C4H12N10O8 [P-1] by HSE06 hybrid DFT → computed direct gap Eg^dir 2.72 eV, computed fundamental gap including spin–orbit effects 2.56 eV
RuYKH6 [F-43m, cubic] by HSE06 hybrid DFT → computed direct gap Eg^dir 3.74 eV
NpCsSe2 [P6_3/mmc, hexagonal] by HSE06 hybrid DFT → computed direct gap Eg^dir 1.57 eV
Na4CaCd3Zr2O10 [P-1] by PBE0 → computed direct gap Eg^dir 5.00 eV, theoretical density 5.27 g/cm3
InAg2CsCl6 [R3, rhombohedral] by r2SCAN+rVV10 → computed direct gap Eg^dir 2.17 eV
MnBaLiO3 [Cmcm, orthorhombic] by r2SCAN+U → computed direct gap Eg^dir 1.74 eV
NbLi6CsO6 [R-3m, rhombohedral] by HSE06 hybrid DFT → computed direct gap Eg^dir 5.57 eV, theoretical density 4.12 g/cm3, ΔE vs. competing phases 30 meV atom⁻¹
alpha-Zn3P2O8 [C2/c, monoclinic] by HSE06 hybrid DFT → computed direct gap Eg^dir 5.52 eV, theoretical density 3.69 g/cm3, ΔE vs. competing phases -41 meV atom⁻¹ [experiment: density 3.83 g/cm³ (monoclinic)]
V2MgO4 [P1, triclinic] by HSE06 hybrid DFT → computed direct gap Eg^dir 2.74 eV
Y2BiF11 [Ibam] by HSE06 hybrid DFT → computed direct gap Eg^dir 3.32 eV, computed fundamental gap including spin–orbit effects 3.33 eV, computed minimum vertical band gap in the presence of SOC 3.37 eV
Cu2Cs3O4 [Cmcm, orthorhombic] by HSE06 hybrid DFT → computed direct gap Eg^dir 2.23 eV
ScLiCs2I6 [P-3m1, trigonal] by HSE06 hybrid DFT → computed direct gap Eg^dir 3.27 eV, computed fundamental gap including spin–orbit effects 3.14 eV, computed minimum vertical band gap in the presence of SOC 3.14 eV
AsPO4 [Pnma, orthorhombic] by GW (G₀W₀@r2SCAN) → computed direct gap Eg^dir 7.90 eV, quasiparticle residue at the top of the valence band 0.78, quasi-particle pole strength at the conduction band bottom 0.84, computed fundamental gap including spin–orbit effects 7.86 eV, computed minimum vertical band gap in the presence of SOC 7.89 eV
Hg2P3Br [Pbcn, orthorhombic] by HSE06 hybrid DFT → computed direct gap Eg^dir 1.74 eV, computed fundamental gap including spin–orbit effects 1.63 eV, computed minimum vertical band gap in the presence of SOC 1.74 eV
CsNiI3 [P63/mmc] by HSE06 hybrid DFT → computed direct gap Eg^dir 2.59 eV, computed fundamental gap including spin–orbit effects 2.47 eV [experiment: optical gap 1.47 eV (powder, diffuse reflectance)]
In8Sr3BaGe15 [R3, rhombohedral] by r2SCAN meta-GGA → computed direct gap Eg^dir 0.64 eV
Tl2ZnFeF6 [Immm] by HSE06 hybrid DFT → computed direct gap Eg^dir 3.20 eV, computed fundamental gap including spin–orbit effects 3.04 eV
C13H12F3N5 [P-1, triclinic] by HSE06 hybrid DFT → computed direct gap Eg^dir 3.52 eV, computed fundamental gap including spin–orbit effects 3.53 eV
HgYCsSe3 [Cmcm, orthorhombic], on the r2SCAN+rVV10 structure by B3LYP → computed direct gap Eg^dir 2.67 eV [experiment: band gap 2.54 eV (orthorhombic, single crystal, (001) face, measured on (001) crystal face)]
Eu2I3Br [P3m1, trigonal] by HSE06 hybrid DFT → computed direct gap Eg^dir 3.06 eV, computed fundamental gap including spin–orbit effects 2.72 eV
MgLa2O4 [Cmce, orthorhombic] by HSE06 hybrid DFT → computed direct gap Eg^dir 4.67 eV, computed fundamental gap including spin–orbit effects 4.64 eV
Sn2Mg2K3Cs [Pm, monoclinic] by HSE06 hybrid DFT → computed direct gap Eg^dir 0.76 eV, computed fundamental gap including spin–orbit effects 0.47 eV, computed minimum vertical band gap in the presence of SOC 0.71 eV
C13H5F5O2 [P21] by HSE06 hybrid DFT → computed direct gap Eg^dir 2.84 eV, computed fundamental gap including spin–orbit effects 2.84 eV
SrAlB3O6F2 [P21/c] by HSE06 hybrid DFT → computed direct gap Eg^dir 7.84 eV, computed fundamental gap including spin–orbit effects 7.84 eV